## rock salt NaI
DFT-r2SCAN results
isotropic Poisson's ratio: 0.251
single-crystal elastic constant C11: 35.2 GPa
single-crystal elastic constant C12: 7.9 GPa
single-crystal elastic constant C13: 7.9 GPa
single-crystal elastic constant C33: 35.2 GPa
single-crystal elastic constant C44: 8.3 GPa
experimental value: Poisson's ratio = 0.28 (single crystal, 300 K, isotropic average of handbook single-crystal elastic constants), C11 = 30.25 GPa, C12 = 9 GPa (cubic, single crystal, 298 K), C44 = 7.33 GPa (300 K)